First-principles data

Q: What does PET-MAD, harmonic (on a structure that the potential relaxed and DFT didn't) give for gallium oxyhydroxide (GaO(OH)) (space group R3m, No. 160)?
A: The ω_upper/ω_lower of the lowest phonon gap (MLIP, 1 if none) is 1.05, the zero-point vibrational energy (ZPVE) from a machine-learning interatomic potential is 127.6 meV/atom, the vibrational entropy at 298 K from a machine-learning potential is 51.6 J/(mol K) and the harmonic phonon heat capacity at 298 K calculated with a machine-learned potential is 58.4 J/(mol K).
Experimentally, GaO(OH) (Pnma) has a standard entropy of 51.6 J/(mol K) (298.15 K, low-temperature heat capacity calorimetry).

Task: estimate the PET-OMAD-S (machine-learned potential) result for YMg₂B₆ (space group R3̄m, No. 166).
Answer: αV/3 (300 K) 7.265 ×10⁻⁶ K⁻¹, thermodynamic Grüneisen parameter γth at room temperature 1.244, Cp at room temperature 153.00 J/(mol K) and S(298.15 K) 117.45 J/(mol K)

Task: estimate the GGA-PBEsol result for TiMo₂ (space group I4/mmm, No. 139).
Answer: lowest zone-centre optic mode frequency (negative when imaginary) 224.1 cm^-1, αV/3 (300 K) 6.112 ×10⁻⁶ K⁻¹, linear thermal expansivity normal to the c-axis at room temperature 7.021 ×10⁻⁶ K⁻¹, c-axis coefficient of thermal expansion (CTE) at room temperature 4.293 ×10⁻⁶ K⁻¹, thermodynamic Grüneisen parameter γth at room temperature 1.514 and Cp at room temperature 71.07 J/(mol K)

Task: estimate the r2SCAN, harmonic, at constant volume result for MgRh₄Al₃ (space group P4/mmm, No. 123).
Answer: CV(298 K) from r2SCAN harmonic phonons 176.8 J/(mol K)

Q: What does GGA-PBEsol give for ZrTi₃C₄ (space group Pm3̄m, No. 221)?
A: The αV/3 (300 K) is 6.018 ×10⁻⁶ K⁻¹, the thermodynamic Grüneisen parameter γth at room temperature is 1.645, the Cp at room temperature is 143.60 J/(mol K) and the S(298.15 K) is 109.04 J/(mol K).

Task: estimate the PET-OMAD-S (machine-learned potential) result for KZnP (space group P6₃/mmc, No. 194).
Answer: S(298.15 K) 106.17 J/(mol K)

Task: estimate the self-consistent phonons (a learned potential corrected by r2SCAN, on DFT's structure as the potential relaxed it when warm) result for Be₄WO₇ (space group F4̄3m, No. 216) (temperature: 300).
Answer: lattice vibrational entropy at room temperature (SCPH, ML force field corrected to r2SCAN) 124 J/(mol K) and dynamical stabilization temperature (SCPH, r2SCAN-corrected potential) 0.0 K

Q: What does r2SCAN+rVV10, harmonic give for Sr₃CaO₄ (space group Pm3̄m, No. 221)?
A: The upper edge divided by lower edge of the lowest-frequency gap in the r2SCAN phonon spectrum (set to 1 without a gap) is 1, the DFT-r2SCAN zero point energy is 43.8 meV/atom and the S_vib(298 K, r2SCAN) is 209.6 J/(mol K).

Task: estimate the PBEsol, quasi-harmonic to first order, at constant pressure, with the electrons' part, if any result for RbNaCdTe₂ (space group I4̄m2, No. 119).
Answer: isobaric heat capacity Cp at room temperature (PBEsol) 127.0 J/(mol K)

Q: What does a learned potential, harmonic, at constant volume, on a structure that the potential relaxed and DFT didn't give for ScPdZn (space group P6̄2m, No. 189)?
A: The harmonic phonon heat capacity at 298 K calculated with a machine-learned potential is 71.4 J/(mol K).

Q: What does r2SCAN+U, harmonic, at constant volume give for Co₃MnO₄ (space group I4/mmm, No. 139)?
A: The phonon heat capacity at 298 K in the harmonic approximation (r2SCAN+U) is 168.0 J/(mol K).

Q: What does a learned potential, harmonic, on a structure that the potential relaxed and DFT didn't give for Ga2BAs2O8(AsO4) (space group I-4)?
A: The ω_upper/ω_lower of the lowest phonon gap (MLIP, 1 if none) is 1.26, the zero-point vibrational energy (ZPVE) from a machine-learning interatomic potential is 89.1 meV/atom and the vibrational entropy at 298 K from a machine-learning potential is 308 J/(mol K).

Task: estimate the GGA-PBEsol result for alpha-tantalum (Ta).
Answer: αV/3 (300 K) 6.612 ×10⁻⁶ K⁻¹, thermodynamic Grüneisen parameter γth at room temperature 1.758, Cp at room temperature 25.42 J/(mol K) and S(298.15 K) 41.27 J/(mol K)
Measurements on it find a linear thermal expansion coefficient of 6.6 10⁻⁶/K (fibre), a Grüneisen parameter of 1.66 (298 K, heat capacity taken from Debye model, expansion and bulk modulus), a heat capacity of 25.7 J/(mol K) (bcc, 293 K) and a standard entropy of 9.9 cal/(mol K) (bcc).

Task: estimate the PBEsol, quasi-harmonic to first order, at constant pressure result for Sm₂O₂(CN₂) (space group P3̄m1, No. 164).
Answer: isobaric heat capacity Cp at room temperature (PBEsol) 130.9 J/(mol K)

Task: estimate the GGA-PBEsol result for coloradoite (mercury telluride) (HgTe).
Answer: αV/3 (300 K) 5.572 ×10⁻⁶ K⁻¹, thermodynamic Grüneisen parameter γth at room temperature 0.598, Cp at room temperature 49.14 J/(mol K) and S(298.15 K) 106.36 J/(mol K)
Experimentally, it has a linear thermal expansion coefficient of 4.6 10⁻⁶/K (300 K), a Grüneisen parameter of -1.2 (limit T to 0 K, from thermal data), a heat capacity of 53.8 J/(mol K) (300 K) and a standard entropy of 27 cal/(mol K) (298 K).

Task: estimate the a learned potential, harmonic, at constant volume, on a structure that the potential relaxed and DFT didn't result for P₄O₇S (space group Pmc2₁, No. 26).
Answer: harmonic phonon heat capacity at 298 K calculated with a machine-learned potential 191 J/(mol K)

Task: estimate the PBEsol+DMFT at 600 K with a fixed double counting result for NiAs-type CoS (space group P63/mmc) (double counting: fixed, kelvin: 600).
Answer: spectral weight on magnetic ions normalised to the total at the poorer edge of the DMFT energy gap, assigned 0 if there is no gap or a broad band sets it 0.0 % and electronic heat capacity coefficient by DMFT 7.6 mJ/(mol K²)

Q: What does PET-OMAD-S (machine-learned potential) give for Ag (space group Fm-3m)?
A: The αV/3 (300 K) is 17.00 ×10⁻⁶ K⁻¹, the thermodynamic Grüneisen parameter γth at room temperature is 2.364, the Cp at room temperature is 25.12 J/(mol K) and the S(298.15 K) is 40.65 J/(mol K).
When it is measured, the linear thermal expansion coefficient is 20 10⁻⁶/K (approximate), the Grüneisen parameter is 2.4 (close-packed), the heat capacity is 6.01 cal/(mol K) and the standard entropy is 42.55 J/(mol K) (native silver, 298 K).

Q: What does GGA-PBEsol give for MgCu2-type ScAl₂?
A: The lowest zone-centre optic mode frequency (negative when imaginary) is 159.6 cm^-1, the αV/3 (300 K) is 11.61 ×10⁻⁶ K⁻¹, the thermodynamic Grüneisen parameter γth at room temperature is 1.525, the Cp at room temperature is 69.15 J/(mol K) and the S(298.15 K) is 75.51 J/(mol K).

Q: What does GGA-PBEsol give for Al₂SbP (space group P4̄m2, No. 115)?
A: The αV/3 (300 K) is 3.733 ×10⁻⁶ K⁻¹, the thermodynamic Grüneisen parameter γth at room temperature is 0.508, the Cp at room temperature is 87.72 J/(mol K) and the S(298.15 K) is 109.56 J/(mol K).

Task: estimate the PBEsol, harmonic result for rhombohedral lanthanum cobalt manganite (La2CoMnO6).
Answer: S_vib (298 K, PBEsol) 223 J/(mol K), lowest phonon frequency at cell-doubling q-points (PBEsol, negative if imaginary) 46 cm^-1, highest Γ-point phonon frequency without LO-TO splitting (PBEsol) 594 cm^-1, ⟨ωph⟩ from PBEsol 305 cm^-1, PBEsol zero-point energy 56.8 meV/atom and edge ratio ν_high/ν_low of the lowest-frequency vibrational band gap calculated with PBEsol (1 if no gap opens) 1.02
In the lab, La2CoMnO6 (P21/c) shows a highest zone-centre phonon of 642 cm⁻¹ (polycrystal, 295 K, Raman).

Q: What does PET-OMAD-S (machine-learned potential) give for 3R-CaSi2 (space group R-3m)?
A: The S(298.15 K) is 75.30 J/(mol K).

Q: What does GGA-PBEsol give for rock-salt niobium carbide (NbC) (space group Fm3̄m, No. 225) (at 7.5 GPa)?
A: The αV/3 (300 K) is 4.863 ×10⁻⁶ K⁻¹, the thermodynamic Grüneisen parameter γth at room temperature is 1.830, the Cp at room temperature is 36.76 J/(mol K) and the S(298.15 K) is 33.64 J/(mol K).
In experiments on NbC (Fm-3m) at ambient pressure, the heat capacity is 36.23 J/(mol K) (single crystal, 298 K) and the standard entropy is 36.401 J/(mol K) (298 K). In experiments on NbC (face-centred cubic, Fm-3m) at ambient pressure, the linear thermal expansion coefficient is 6.65 10⁻⁶/K.

Task: estimate the PET-OMat, harmonic (on a structure that the potential relaxed and DFT didn't) result for Rb₇V₂F₁₁ (space group I4/mmm, No. 139).
Answer: ω_upper/ω_lower of the lowest phonon gap (MLIP, 1 if none) 1, zero-point vibrational energy (ZPVE) from a machine-learning interatomic potential 30.6 meV/atom, vibrational entropy at 298 K from a machine-learning potential 736 J/(mol K) and harmonic phonon heat capacity at 298 K calculated with a machine-learned potential 464 J/(mol K)